* GaN (gallium mononitride), Mg_Ga-Ca_Ga: HSE (remark: the host may rearrange around Ca_Ga–Mg_Ga(+1)) donor level (0/+1) above Ev 0.24 eV, donor ionization energy (0/+1) 2.95 eV
* C4H10Cl2FeN2 [C2/c]: r2SCAN+rVV10 shifted to the HSE06 gap direct-transition absorption onset at α = 1 × 10⁴ cm⁻¹ 3.77 eV, calculated E_onset − Eg 0.02 eV, direct-transition absorption onset at α = 10 × 10⁴ cm⁻¹ 6.86 eV, direct absorption coefficient at 589 nm 0.00 per μm, ideal solar cell efficiency for a 0.5 μm thick absorber with direct absorption only 0.3 %
* kagome metal CsTi3Bi5: GGA-PBEsol K0 28 GPa
* Ca2ZnSi [P21/m]: r²SCAN calculated E_gap 0.00 eV
* Ba3O [Cmme]: r²SCAN (remark: the magnetic order is undecided) maximum local magnetic moment 0.13 Bohr magnetons, spontaneous magnetization 0.02 T
* SiTe2(10-10) (P-3m1) grown on TiW(111) (Fd-3m) [bcc (111)]: r2SCAN+rVV10 work of separation (WoS) 3.60 J/m2, shortest film–substrate distance 2.47 Å, work function of SiTe2 minus that of TiW 1.08 eV
* Dy2Au2In [P4/mbm]: r²SCAN K0 92 GPa
* ordered ZnS0.6Te0.4 [C2], -3% uniaxial strain along [010]: HSE average volume per atom 23.0 Å^3/atom
* K2Tl2SnO6 [C2/m]: r²SCAN principal EFG component Vzz at the Sn site 4.94 ×10²¹ V/m², asymmetry parameter of the electric field gradient at Sn 0.08
* La2InN [Cmcm]: r²SCAN ΔHf -1.07 eV/atom
* γ-gallium monoselenide [R3m]: r2SCAN+D3(BJ) calculated minimum direct band gap 1.433 eV; vs measured: band gap 2.0 eV
* CoNiPd2 [P-1]: r²SCAN principal EFG component Vzz at the Co site 2.42 ×10²¹ V/m², asymmetry parameter of the electric field gradient at Co 0.42, size of the Co NMR quadrupolar coupling CQ 24.6 MHz, Co NQR frequency ν_NQR (highest line) 5.17 MHz, principal EFG component Vzz at the Ni site 1.48 ×10²¹ V/m², asymmetry parameter of the electric field gradient at Ni 0.17
* AlVO4 [P-1], interstitial O, in the growth that favours it most: r2SCAN with HSE06 band edges E_form at the VBM (q = +3) 0.65 eV, E_form at the VBM (q = +2) 0.87 eV, E_form at the VBM (q = +1) 1.40 eV, E_form at the VBM (q = 0) 2.58 eV, E_form at the VBM (q = -1) 5.09 eV, E_form at the VBM (q = -2) 7.79 eV
* Y2ZnIn2 [C2/m]: r²SCAN magnetic moment per atom 0.11 μB/atom
* Mn2Ti3GeO12 [Cmm2]: r2SCAN+U maximum local magnetic moment 2.60 Bohr magnetons, spontaneous magnetization 0.00 T, energy gain of the FM state over the most stable alternative spin configuration -1 meV per magnetic atom
* KNa4Pd3F12 [Im-3]: r²SCAN average volume per atom 13.7 Å^3/atom